Calculated properties

vanadium pentoxide in Pnma, orthorhombic by r²SCAN+rVV10 => calculated band gap 2.33 eV; vs experimental value: V2O5 (orthorhombic layered (Pmmn)): optical gap = 2.3 eV (single crystal, 300 K, transmission EELS)
C6K2PdSb2 in P-3m1, trigonal by r²SCAN+rVV10 => calculated band gap 0.00 eV
Cs3SiS3 in C2/m by HSE06 => calculated band gap 3.44 eV
GeNbSi3W in P4mm, tetragonal by PBEsol => calculated band gap 0.00 eV
lithium hafnate in C2/c, monoclinic by PBE => calculated band gap 4.44 eV
Br4CaGeLa2 in P-3m1, trigonal by HSE06 => calculated band gap 0.70 eV
barium gallate in P21, monoclinic by HSE06 => calculated band gap 4.95 eV
B6Ca2Pt9 in R-3m, rhombohedral by r²SCAN => calculated band gap 0.00 eV